Calculated properties

Calculations on monoclinic Ba5SrPt3 (space group P2/m) with r2SCAN yield a ⟨q_Bader⟩(Ba) of 0.98 e, a ⟨q_Bader⟩(Sr) of 0.95 e and a ⟨q_Bader⟩(Pt) of -1.94 e.
With r2SCAN, we obtain for orthorhombic MgAuGa (space group Pnma) an Au 5d contribution to N(EF) in states per eV per Au atom of 0.076, a Ga 4s contribution to N(EF) in states per eV per Ga atom of 0.060 and a Ga 4p contribution to N(EF) in states per eV per Ga atom of 0.48.
With PBEsol, we obtain for a neutral arsenic antisite on the copper site (As_Cu) in tetragonal BaCuBiAs (space group P4/nmm) (32-site supercell) a DOS within ~0.4 eV of EF of 0.502 states/eV per atom.
With r2SCAN, we obtain for hexagonal CrCoAs (space group P-62m) a product of resistivity and electron mean free path along the least favourable axis of 47.7 ×10⁻¹⁶ Ω m² and a degree of transport spin polarisation of 48 %.
With r2SCAN+rVV10, we obtain for C10H10O5Pb (space group P-1) a single-crystal elastic constant C11 of 52.4 GPa, a single-crystal elastic constant C12 of 19.0 GPa, a single-crystal elastic constant C13 of 10.1 GPa, a single-crystal elastic constant C22 of 34.4 GPa, a single-crystal elastic constant C23 of 11.5 GPa and a single-crystal elastic constant C33 of 18.6 GPa.
When WMoSe2S2 (alloy, P63/mmc) is measured, the optical gap is 1.74 eV (nanostructure, UV-Vis absorbance). Calculations on WMoSe2S2 (space group P3m1) with HSE06 yield a calculated Eg of 0.9 eV.
With Eliashberg theory (on r2SCAN's linear response, with PBEsol's spin-orbit correction), we obtain for orthorhombic Sc4Sb3S (space group Cmmm) a thermodynamic critical magnetic field at 0 K of 0 mT.
Calculations on the chalcopyrite ZnGeN2(110) surface (terminated by N over ZnGe, from the bulk band edges) with r2SCAN yield a surface electron affinity of 4.1 eV.
Calculations on the cadmium germanium arsenide (110) (I-42d)/copper indium diselenide (110) (I-42d) heterointerface with r2SCAN+rVV10 with HSE06 band edges yield a valence band lineup (CdGeAs2 measured from CuInSe2) of 0.359 eV and a conduction band lineup (CdGeAs2 measured from CuInSe2) of 0.0711 eV.
Calculations on monoclinic Tl3YNp2Te6 (space group C2/m) with r2SCAN+rVV10 shifted to the HSE06 gap yield a calculated optical absorption onset relative to Eg of 1.05 eV, an absorption threshold for vertical transitions at α = 10 μm⁻¹ of 2.13 eV and a photovoltaic efficiency limit of a 0.5 μm film from direct optical transitions of 8.7 %.
With r2SCAN, we obtain for Sc6IrSb2 (space group P-62m) a N(EF) with SOC of 0.62 per eV per atom.
Calculations on trigonal K2SnAs2S6 (space group P-3) with r2SCAN+rVV10 yield a S c-axis RMS displacement at 298 K of 0.137 Å and an rms vibrational amplitude of sulfur in a direction perpendicular to c at 298 K of 0.138 Å.
Calculations on orthorhombic Ti6TaPd9 (space group Fmmm) with r2SCAN yield a calculated Eg of 0.0 eV.
With the Bethe-Salpeter equation (on r2SCAN's bands), we obtain for Ba3PdO4 (space group Pnma) a BSE-calculated electron–hole binding energy of the lowest-lying spin-singlet exciton of 1.571 eV, an E(first bright exciton) − E(S1) of 1309 meV, a splitting between the lowest singlet and the first non-dark singlet of 1217 meV and an exciton singlet–triplet splitting of 406.7 meV.
Calculations on monoclinic KYGeS4 (space group P21) with r2SCAN+rVV10 and r2SCAN yield a frequency of the most intense Raman mode of 380 1/cm, a % of total integrated Raman intensity in the dominant peak of 18, a scattering efficiency of the strongest Raman-active phonon of 380 ×10⁻⁹ per cm per sr, a Raman efficiency (total) of 2000 ×10⁻⁹ per cm per sr and an average electronic permittivity εel of 4.54.
With r2SCAN, we obtain for bismuth at the titanium position (Bi_Ti) (site 1 of 4) in rhombohedral Ti7NbN8 (space group R-3m) (Bi doping level: 14.3%) a DOS within ~0.4 eV of EF of 0.361 states/eV per atom.
Calculations on trigonal Ni2Au3CuSn6 (space group P-31m) (P-31m atomic arrangement with 67% mixed pairs) with TASK yield a DOS within ~0.4 eV of EF of 0.359 states/eV per atom.
With r2SCAN, we obtain for NdAgAs2 (space group P4/nmm) a CIELAB lightness of 72, a color coordinate a* of 2, a CIELAB b* of 5 and a CIELAB chroma C* of 5.
With r2SCAN, we obtain for SrPd4Sn2 (space group I4/mcm) (remark: metallic, and in good metals electrons carry most of the heat) a ratio of bulk modulus to shear modulus of 4.63, a longitudinal wave velocity of 4.00 km/s, a shear wave velocity of 1.64 km/s, an average elastic wave velocity vm of 1.85 km/s, a Debye temperature (ΘD) of 203 K and a minimum lattice thermal conductivity of 0.55 W/(m K).
Calculations on double perovskite Sr2NiReO6 with r2SCAN yield a distance between the nearest rhenium and oxygen atoms of 1.90 Å, a distance between the nearest nickel and oxygen atoms of 2.03 Å and a distance between the nearest strontium and oxygen atoms of 2.61 Å.
With PBEsol+DMFT at 600 K with a fixed double counting, paramagnetic, we obtain for hexagonal Ti3Cr3Ge2Si (space group P-62m) (double counting: fixed, bands: pbesol, kelvin: 600) a charge gap of the paramagnetic DMFT solution of 0.0 eV, a correlation-induced mass enhancement calculated with DMFT of 2.27, a coefficient of the T-linear electronic heat capacity per formula unit in DMFT of 102.4 mJ/(mol K²), a long-time μ_loc (DMFT) of 1.36 μ_B and an instantaneous local moment from dynamical mean-field theory of 2.41 μ_B.
Calculations on the triclinic Gd3(BO3)S3(011) surface (space group P-1) (terminated by S over O, from the bulk band edges) with HSE06 yield a surface electron affinity of 3.7 eV.
Calculations on a nitrogen interstitial (N_i) in γ-TaON with r2SCAN with HSE06 band edges (remark: further charges may be stable) yield a charge-state transition level (3+/+) referenced to the VBM of 1.55 eV, a charge-state transition level (3+/+) under the CBM of 1.83 eV, a charge-state transition level (+/-) referenced to the VBM of 1.79 eV and a charge-state transition level (+/-) under the CBM of 1.58 eV.
With r2SCAN+rVV10, we obtain for Fm-3m KI(100) on I-42d CuInSe2(110), fit 2 a work per unit area to separate the interface into two free surfaces of 0.242 J/m², a shortest film–substrate distance of 3.00 Å and an interfacial dipole of -1.11 eV.
With HSE06, we obtain for trigonal Y2O2S a bulk modulus calculated with the HSE06 hybrid functional of 126 GPa, a HSE06 shear modulus G of 71 GPa and a HSE06 Young's modulus of 180 GPa.
Calculations on orthorhombic Hf3ZnO (space group Cmcm) with AM05 yield a DOS within ~0.4 eV of EF of 0.620 states/eV per atom.
With r2SCAN, we obtain for CrMnAs (space group P-62m) an enthalpy of formation of -0.3 eV/atom.
Calculations on Mn2Ti2CSi2 (space group I4/mmm) with PBEsol+SOC yield a total magnetic moment per atom of 0.3 Bohr magnetons per atom.
With SCAN+rVV10, we obtain for H-phase Ti2AlN a V/N of 13 Å³ per atom.
With r2SCAN-L, we obtain for tetragonal Ru5Ni (space group P4/mmm) (in the Fe5Ni lattice) a DOS within ~0.2 eV of EF of 1.009 states/eV per atom.
With r2SCAN with spin–orbit coupling, we obtain for electrons in scheelite-type LuVO4 (space group I41/a) a S (900 K, doping 1e+18 cm⁻³) of -791 uV/K, a S (900 K, doping 1e+19 cm⁻³) of -592 uV/K, a S (900 K, doping 1e+20 cm⁻³) of -396 uV/K and a S (900 K, doping 1e+21 cm⁻³) of -210 uV/K.
With r2SCAN, we obtain for the cubic Ti7Pt6Cu3N3(110) surface (space group Pm-3m) a surface formation energy of 2.1 J/m².